Simulation summary

Q: What does r2SCAN with HSE06 band edges give for N$_{\mathrm{O}}$ in Mg$_{3}$Nb$_{2}$O$_{8}$ (Cmce) (at (0, 0.0, 0.24), Wyckoff 8f)?
A: The transition level above valence band (+1/0) is 1.32 eV, the transition level below conduction band (+1/0) is 4.79 eV, the transition level above valence band (0/-1) is 2.31 eV and the transition level below conduction band (0/-1) is 3.80 eV.

Task: estimate the r²SCAN result for ZnSe (R3m) (evaluated at temperature T = 300 K).
Answer: lattice thermal conductivity 16 W/(m K), isotopically pure lattice thermal conductivity 17 W/(m K), lattice thermal conductivity in 100 nm grains 7.3 W/(m K), lattice thermal diffusivity 9.3 mm²/s, isochoric heat capacity 1.73 MJ/(m³ K) and heat capacity weighted anharmonic linewidth percent of frequency 0.93
In the lab, ZnSe (F-43m) shows a thermal conductivity of 19 W/(m K) (300 K).

Q: What does r2SCAN+rVV10 give for NaSbI4 (C2/m)?
A: The electron mass within layers is 0.31 m_e, the electron density of states mass is 0.52 m_e, the effective density of conduction states at 300 K is 9.3e+18 per cm³, the distance to the next conduction band is 0.49 eV, the hole mass is 1.5 m_e and the hole mass within layers is 1.5 m_e.

Task: estimate the r2SCAN+rVV10 result for NaCl-type YbSe.
Answer: bulk modulus 60 GPa
In the lab, YbSe (Fm-3m) shows a bulk modulus of 61 GPa (298 K).